DFT results

1. PrSbTe [P4/nmm]: r2SCAN+rVV10 atomic volume 30 Å3/atom
2. monoclinic indium(II) selenide [C2/m]: rev-vdW-DF2 atomic volume 27 Å3/atom
3. Ga₂Al₂As₂O₉ [Pbam]: DFT-r2SCAN atomic volume 12 Å3/atom
4. Sb2SnTe4Se [P1]: r2SCAN+D3(BJ) atomic volume 36 Å3/atom
5. Cu₂GaScS₄ [I4̄2m]: DFT-r2SCAN atomic volume 20 Å3/atom
6. AgAu₃Ga₄O₈ [R3̄m]: DFT-r2SCAN atomic volume 12 Å3/atom
7. ZnAs2Te [R3m], -0.5% biaxial strain in the (0001) plane: HSE06+D3 atomic volume 24 Å3/atom
8. CeYZn2As2O2 [P4mm]: DFT-r2SCAN atomic volume 18 Å3/atom
9. C₄H₅N₃O₂ [P1]: HSE06+D3 atomic volume 10 Å3/atom [experiment: volume 9.69 Å³/atom (105 K, diffraction)]
10. CaZnSi [I4₁md]: HISS atomic volume 21 Å3/atom
11. TiNi5P [P4/mmm]: DFT-r2SCAN atomic volume 12 Å3/atom
12. Sc₄CoRh₂Zn [R3̄m]: DFT-r2SCAN atomic volume 17 Å3/atom
13. In₄GaAs₄Sb [R3m]: mBEEF atomic volume 29 Å3/atom
14. NiAs-type nickel bismuthide: DFT-PBEsol atomic volume 19 Å3/atom
15. U₃Fe₂Si₇ [Cmmm]: DFT-r2SCAN atomic volume 16 Å3/atom [experiment: volume 16.44 Å³/atom (diffraction)]
16. RaSO₄ [Pnma]: DFT-r2SCAN atomic volume 16 Å3/atom